DFT results

LaLuO₃ (R3̄, rhombohedral), temp. 600 K by r2SCAN → lattice thermal conductivity (a) 3.4 W/(m K), lattice thermal conductivity (b) 3.4 W/(m K), lattice thermal conductivity (c) 2.8 W/(m K)
C₂₀H₁₂N₄S₂Se₂ (P2₁/c, monoclinic) by r2SCAN+rVV10 → computed band gap 1.10 eV
(101̄0)-oriented Ti₃Pd₄In₂ surface (P3̄m1, trigonal), 11.5 Å thick film by HSE06 → magnetic moment 0.31 μB/atom
MgRu₂Ge₂ (I4/mmm, tetragonal) by PBEsol → lowest optical phonon at the zone centre (negative if imaginary) 118.3 cm⁻¹
ZnO (I4̄3m, cubic) by r2SCAN → volume 14.9 Å³/atom [measured: ZnO (P63mc): volume = 11.80 Å³/atom (diffraction)]
Ba₃Eu₂Si₂N₆ (C2/c, monoclinic) by r2SCAN → magnetisation 0.70 T
Cu₂MgSiS₄ (I4̄2m, tetragonal), magnesium antisite on the copper site (Mg(Cu)), at the allowed chemical potentials that minimize its formation energy by r2SCAN with HSE06 band edges → formation energy with Fermi level at valence band top (charge +1) -0.21 eV, formation energy with Fermi level at valence band top (charge -1) 5.15 eV
Ag3Al (P-6m2) by r2SCAN → lattice constant a 2.923 Å, lattice constant c 9.065 Å, density 8.678 g/cm³, mean distance to the nearest neighbour 2.783 Å [measured: Ag3Al (Mn type (cP20), P4332): density = 8.7 g/cm³]
Ba₂MgP₂ (Ibam, orthorhombic), temp. 600 K by r2SCAN+rVV10 → frequency below which heat is carried in 100 nm grains (50%) 45 cm-1, frequency below which heat is carried in 100 nm grains (90%) 181 cm-1
Lu₄Zr₃O₁₂ (P1, triclinic) by MACE-MPA-0 (machine-learned potential) → formation energy -3.72 eV/atom
Na2BaBr4 (Cmcm) by r2SCAN+rVV10 → energy above hull 35 meV/atom, cohesive energy 3.58 eV/atom, density 3.96 g/cm³
TiVFeCo (F4̄3m, cubic), neutral vanadium antisite on the titanium site, 32-site supercell by r2SCAN (remark: doubtful) → mean outward shift of the defect site's first shell of neighbours -0.001 Å, largest shift of a host atom 0.040 Å
Ca₃Al₃Sn₂TaO₁₄ (P321, trigonal) by HSE06 → density 4.740 g/cm³, mean distance to the nearest neighbour 1.899 Å, lattice constant a 8.222 Å, lattice constant c 5.048 Å, mean distance from the Ta site to its 6 nearest neighbours 1.995 Å
K₃SmGa₃B₁₂S₁₂I (P6₃22, hexagonal) by vdW-DF3-opt2 → volume 20.7 Å³/atom [measured: volume = 21.05 Å³/atom (293 K, diffraction)]
Sn₃SiO₈ (C222, orthorhombic) by BLYP → electron effective mass 0.28 m_e
BaRu2Ge2 (Fddd) by r2SCAN → volume 21.6 Å³/atom
Re(0001)/BN(0001) (layered boron nitride structure) by r2SCAN+rVV10 (remark: this method failed its lab check) → work of separation 0.58 J/m², work of adhesion (at most twice the metal's surface energy) 0.58 J/m², contact angle 145 degrees
Sc₃Ni₂Zn (P4/mmm, tetragonal) by r2SCAN (remark: metallic, and in good metals electrons carry most of the heat) → bulk over shear modulus 2.08, longitudinal sound speed 5.62 km/s, transverse sound speed 3.04 km/s, mean sound speed 3.39 km/s, Debye temperature 397 K, minimum lattice thermal conductivity 1.0 W/(m K)
CsCoRe₂O₈ (C2/m, monoclinic) by r2SCAN+U shifted to the HSE06 gap → refractive index at long wavelengths 2.49, electronic permittivity 6.18, refractive index at 589 nm 2.32, birefringence at long wavelengths 0.706, birefringence at 589 nm 0.565, onset of direct absorption at 1 per μm 0.75 eV
Ag₂InGaSe₄ (I4̄, tetragonal), p-type transport by HSE06 + SOC → Seebeck coefficient at 900 K (doping 1e+18 per cm³) 674 μV/K, Seebeck coefficient at 900 K (doping 1e+19 per cm³) 481 μV/K, Seebeck coefficient at 900 K (doping 1e+20 per cm³) 291 μV/K, Seebeck coefficient at 900 K (doping 1e+21 per cm³) 136 μV/K
CaFe₃Ge₂ (P6₃/mmc, hexagonal) by r2SCAN → permittivity at 633 nm (ε1) -3.2, permittivity at 633 nm (ε2) 15
Ca₇AuSn₁₆O₃₂ (Cm, monoclinic) by r2SCAN → density 5.58 g/cm³, energy above competing phases 159 meV/atom, cohesive energy 4.84 eV/atom
C₂₀H₁₂ClO₂PS (P1̄, triclinic) by r2SCAN+rVV10 → electrons per atom (filled shells, O 2p) 4.5, band centre from the valence band top (filled shells, O 2p) -5.49 eV, electrons per atom (filled shells, S 3p) 3.9, band centre from the valence band top (filled shells, S 3p) -3.47 eV, electrons per atom (filled shells, Cl 3p) 5.3, band centre from the valence band top (filled shells, Cl 3p) -2.90 eV
HoIr (Pm-3m) by HSEsol → formation energy -0.97 eV/atom [measured: formation enthalpy = -161 kJ/mol (298 K, high temperature calorimetry)]
interface between Ti₅Ge₃ and c-BN(110) by r2SCAN → interface energy 2.44 J/m²
Mg₂Pt₂Zn (Immm, orthorhombic) by r2SCAN → states at the Fermi level per eV per atom of its element (Pt 5d) 0.15, states at the Fermi level per eV per atom of its element (Zn 3d) 0.009
HgGa₂Se₂ (R3̄m, rhombohedral) by r2SCAN+rVV10 (remark: At 298 K the displacement of Hg is too large for harmonic theory to hold) → mean phonon frequency (Hg) 20 cm-1, mean phonon frequency (Ga) 175 cm-1, mean phonon frequency (Se) 153 cm-1
KAgPu2S4 (Cmcm) by r2SCAN → electron mass (along a) 2.5 m_e, electron mass (along c) 16 m_e
NaDySe₂ (R3̄m, rhombohedral), sodium antisite on the dysprosium site (Na(Dy)), at the allowed chemical potentials that minimize its formation energy by r2SCAN+rVV10 with HSE06 band edges (remark: further charges may be stable) → formation energy with Fermi level at valence band top (charge -1) 1.84 eV, formation energy with Fermi level at valence band top (charge -2) 2.46 eV
W(100) [Im3̄m]/TeO₃(123̄2) [R3̄c] by r2SCAN+rVV10 (remark: this method failed a lab check: work of separation) → work of separation 5.40 J/m²
KMgBi (P4/nmm, tetragonal) by DD-r2SCANH with spin-orbit coupling → computed band gap 0.82 eV [measured: band gap = 0.02 eV (single crystal, 5.2 K, scanning tunnelling spectroscopy)]
La3YIn4 (P4/mmm), +3% uniaxial strain along [100] by PBEsol → density of states within about 0.2 eV of the Fermi level 0.569 states/eV per atom, energy relative to the unstrained cell 1.587 meV/atom, uniaxial stress, positive in tension 0.508 GPa